Calculated properties

r2SCAN+rVV10 predicts that R-3m NaTmS2(10-14) on I-4 Cu2ZnSnSe4(001) has an ideal work of separation of 0.86 J/m2, a closest atomic contact across the interface of 2.29 Å and an interface dipole of -0.82 eV.
r²SCAN gives CaIr2Zn9 (space group I41/amd, no. 141) an electronic density of states at the Fermi level N(EF) of 0.36 per eV per atom.
r2SCAN+U predicts that RbCoVF6 (space group C2/c, no. 15) has a spin splitting between the valence band edges of 1.24 eV and an energy separation between the spin-up and spin-down conduction band minima of 1.28 eV.
HSE06 gives Ba6MoWO12 (space group R-3, no. 148) a calculated Eg of 4.0 eV.
HSE06 gives W3Ta2TiAl2 (space group Pm, no. 6) a DOS within ~0.2 eV of EF of 0.622 states/eV per atom.
r2SCAN with hybrid band edges predicts that a-HfMgO3/single-layer MoTe2 (remark: a learned potential made the glass; this method failed its lab check) has a ΔEc (barrier for electrons) of 2.432 eV and a ΔEv (barrier for holes) of 2.361 eV.
r2SCAN+rVV10 predicts that Na2Sr3PaSe6 (space group C2/m, no. 12) has a me* of 5.20 m_0.
r²SCAN gives Ta3Nb4Ru (space group P4/mmm, no. 123) an imaginary part of the interband dielectric function at 0.5 eV of 101, an imaginary part of the interband dielectric function at 0.75 eV of 48, an imaginary part of the interband dielectric function at 1 eV of 35, an imaginary part of the interband dielectric function at 1.25 eV of 36, an imaginary part of the interband dielectric function at 1.5 eV of 33 and an imaginary part of the interband dielectric function at 2 eV of 23.
r²SCAN predicts that Mg2CuN (space group Cmcm) has a plasma energy ħω_p of 4.10 eV, an rms band velocity at the Fermi level of 6.56 ×10⁵ m/s, a ρ0 × λ of 21.5 ×10⁻¹⁶ Ω m², a minimum plasma energy ħω_p of 1.61 eV, an ωp,max of 5.62 eV and a resistivity scaling figure of merit ρλ for the best axis of 12.7 ×10⁻¹⁶ Ω m².
r²SCAN predicts that BaIrZnIn2 (space group P4/mmm, no. 123) has a bulk elastic modulus of 72 GPa.
PBEsol gives TaAlSi (space group P21/m, no. 11) (under biaxial strain of +0.75% in the (010) plane) a volume per atom of 15 Å³/atom.
PET-OMAD-S (machine-learned potential) predicts that Sc3Pd2Ga4 (space group P-6) has a bulk elastic modulus of 100 GPa.
r2SCAN+rVV10 predicts that a film of BaBiO3(001) [C2/m] on GdVO4(110) [I41/amd] has an ideal work of separation of 0.964 J/m2, a closest atomic contact across the interface of 2.24 Å and an interface dipole of -1.98 eV.
r²SCAN predicts that BaCa3Ga2 (space group Cmmm) has an electronic density of states at the Fermi level N(EF) of 0.78 per eV per atom.
r²SCAN predicts that Sr2NiPt4Ga3 (space group P-4m2, no. 115) has an electronic density of states at the Fermi level N(EF) of 0.47 per eV per atom.
HSE06 with r2SCAN's spin-orbit shift predicts that the 2D heterostructure PbI2/PtSe2 has a calculated band gap Eg of PtSe2 of 1.74 eV and a calculated band gap Eg of PbI2 of 2.54 eV.
r2SCAN+U gives ZnV2O4 (space group Cm, no. 8) a bulk-to-shear modulus ratio of 3.12, a longitudinal wave velocity of 7.30 km/s, a transverse wave speed cT of 3.46 km/s, a vm of 3.89 km/s, a Debye temperature θD of 526 K and a minimum lattice thermal conductivity κ_min of 1.6 W/m-K.
r²SCAN gives HfTaSnC (space group P-3m1, no. 164) a reflectance at 450 nm of 45 %, a reflectance at 550 nm of 46 %, a reflectance at 633 nm of 51 % and a reflectance at 650 nm of 51 %.
HSE06 gives Bi12SnO20 (space group I23, no. 197) an ε_inf of 5.42, a RI of 2.33, a birefringence of 0.000, a reflectance R (hν < Eg) of 0.159 and an αel of 76.8 Å³ per formula unit.
PBEsol gives K5AuO2Se (space group P4/mmm) a minimum optical phonon frequency ω_min at the Γ point (imaginary modes negative) of 57.02 1/cm, an orientationally averaged electronic relative permittivity εr,∞ of 3.252 and a n_avg (long-wavelength limit, mean over directions) of 1.803.
r2SCAN+U gives W17O47 (space group P2/m, no. 10) (remark: One compound that might be among its lowest competing phases, W8O21 (from the Materials Project, space group Pbam, with 116 atoms in its primitive cell), went uncalculated, so the energy above the hull may be too low) a distance to the convex hull of 0.0 meV/atom.
r²SCAN gives Ag2CdO4 (space group I41/a, no. 88) an rms atomic displacement of silver per Cartesian direction at 298 K of 0.069 Å, an rms atomic displacement of cadmium per Cartesian direction at 298 K of 0.088 Å and an rms atomic displacement of oxygen per Cartesian direction at 298 K of 0.087 Å.
r²SCAN predicts that Al2F7(11-23) surface (space group R3m, no. 160) (remark: may be polar) has a specific surface energy of 0.9 J/m2.
r2SCAN+DMFT at 600 K with a fixed double counting, paramagnetic predicts that Pd9Pb (space group Cmmm, no. 65) (double counting: fixed, bands: r2scan, kelvin: 600) has a gap in the paramagnetic DMFT spectral function of 0.0 eV, a m*/m_band (DMFT) of 1.20, a maximum single-axis long-lived local moment of the paramagnetic phase from DMFT of 0.10 μB and a maximum instantaneous local moment along a single axis (DMFT) of 0.68 μB.
B3LYP predicts that rutile tin dioxide has a bulk elastic modulus of 193 GPa. As measured, it has a bulk modulus of 212.3 GPa (cassiterite (rutile structure), 298 K, adiabatic).
r2SCAN shifted to the HSE06 gap gives BaGe(AsO4)2 (space group C2/m, no. 12) an a-axis refractive index at 589 nm of 1.75, a RI at 589 nm (along b) of 1.75 and a RI (λ = 589 nm, ⊥ ab plane) of 1.80.
r²SCAN predicts that LaMoFe11 (space group Imm2, no. 44) has an electronic density of states at the Fermi level N(EF) of 0.65 per eV per atom.
r²SCAN predicts that CaMg2AsN (space group P4/mmm, no. 123) has a me* (∥ ab) of 0.17 m_0 and an electron m* (∥ c) of 0.047 m_0.
PBEsol+DMFT predicts that Sc2MoGa5 (space group I4mm, no. 107) has a largest long-lived d-shell local moment in the paramagnetic state of 0.110 μB, a largest instantaneous d-shell magnetic moment of 1.769 μB and a quasiparticle mass renormalisation of 1.041.
PBEsol predicts that lithium indium telluride (space group P-3m1, no. 164) (pressure: 4 GPa) has a minimum optical phonon frequency ω_min at the Γ point (imaginary modes negative) of 101.2 1/cm.
r²SCAN gives SrDy2O4 (space group Pnma, no. 62) (temperature: 300 K) a median speed of the phonons responsible for heat conduction along the easiest heat-flow direction of 2.0 km/s and a κ-weighted median phonon lifetime for transport along the most conductive direction of 5.4 ps.
HSE12 predicts that K2NaYb3S6 (space group C2/m, no. 12) has a volume per atom of 25 Å³/atom.